LiAlSe2 in I-42d
functional: DFT-HSE06
volume: 23.1 Å³/atom

AlWMo$_2$ in P4/mmm, No. 123
functional: PET-MAD-S 1.6 (machine-learned potential)
volume: 15.4 Å³/atom

W$_4$Nb$_2$TaNi in C2/m, No. 12, (001) in-plane biaxial strain of -3%
functional: DFT-r2SCAN
volume: 15.6 Å³/atom

Ni$_2$Ba$_2$Si in R-3m, No. 166
functional: r2SCAN+rVV10
volume: 26.2 Å³/atom

FeNiSb in P-62m
functional: MS-PBEl
remark: not the ground state
volume: 15.1 Å³/atom

SiTeS in Ima2
functional: PET-OMat-S+D3(BJ) (machine-learned potential)
volume: 28.7 Å³/atom

IrMgNaH$_6$ in F-43m, No. 216
functional: DFT-PBEsol
volume: 8.7 Å³/atom

FeV in Pm-3m, No. 221
functional: OFR2
volume: 11.6 Å³/atom
experimental value: volume 12.32 Å³/atom (diffraction)

TaNb2HO3 in P4/mmm
functional: DFT-r2SCAN
volume: 10.8 Å³/atom

TlPd$_5$P in P4/mmm, No. 123
functional: DFT-r2SCAN
volume: 15.9 Å³/atom

Zr3Co4Ge4 in Immm, -2.4% biaxial strain in the (001) plane
functional: DFT-r2SCAN
volume: 14.3 Å³/atom

V$_5$CaO$_7$ in P2$_1$/m, No. 11
functional: r2SCAN+U
volume: 10.4 Å³/atom

Ga$_8$CoLa$_2$ in P4/mmm, No. 123
functional: DFT-PBEsol
volume: 19.2 Å³/atom

monoclinic CoWO4(CO2) in Pc, monoclinic
functional: r2SCAN+U+rVV10
volume: 16.8 Å³/atom

AlIn$_5$As$_6$ in Pm, No. 6
functional: PET-MAD-S 1.6 (machine-learned potential)
volume: 27.4 Å³/atom

Ag2AuCu5 in Amm2, at 15 GPa
functional: EAM (force field)
volume: 12.6 Å³/atom

Zn$_2$AuAg in I-4m2, No. 119
functional: DFT-r2SCAN
volume: 15.6 Å³/atom
experimental value: Zn2AuAg (Fm-3m): volume 15.60 Å³/atom (diffraction)

Pd6CuAuIn2 in P-1
functional: DFT-PBEsol
volume: 15.4 Å³/atom

Au$_2$Ba$_6$HI$_3$ in C2/m, No. 12
functional: r2SCAN+rVV10
volume: 38.8 Å³/atom

CsAc(SeO4)2 in P-3
functional: DFT-r2SCAN
volume: 21.2 Å³/atom

SnSc$_2$O$_5$ in C2/m, No. 12, spin polarisation off
functional: DFT-r2SCAN
volume: 12.1 Å³/atom

VAlNa$_2$F$_7$ in Imma, No. 74
functional: r2SCAN+U
volume: 12.2 Å³/atom

InAl3PAs3 in Pmm2, -1% uniaxial strain along [010]
functional: GFN1-xTB (tight binding)
volume: 22.7 Å³/atom

ZnGd$_3$O in Pm-3m, No. 221
functional: DFT-r2SCAN
volume: 21.8 Å³/atom

ZnAl2SiAs4 in I-42m
functional: DFT-PBEsol
volume: 22.2 Å³/atom

MgPo in F-43m, No. 216
functional: DFT-PBEsol
volume: 36.4 Å³/atom

NbP2 in C2/m, +1% biaxial strain in the (001) plane
functional: r2SCAN+D3(BJ)-ATM
volume: 16.1 Å³/atom

In$_2$SiTe in I-42d, No. 122
functional: r2SCANh
volume: 31.7 Å³/atom

PbK$_2$Te$_3$O$_{12}$ in R-3m, No. 166
functional: DFT-r2SCAN
volume: 15.1 Å³/atom

V$_2$Rb$_2$Br$_5$Cl in Amm2, No. 38
functional: r2SCAN+rVV10
remark: not the ground state
volume: 29.1 Å³/atom

Sn$_2$Sc$_2$La$_2$N in I4/mmm, No. 139
functional: DFT-PBEsol
volume: 23.7 Å³/atom

Hf2AgCu in P4/mmm
functional: PET-OMAD-S (machine-learned potential)
volume: 17.5 Å³/atom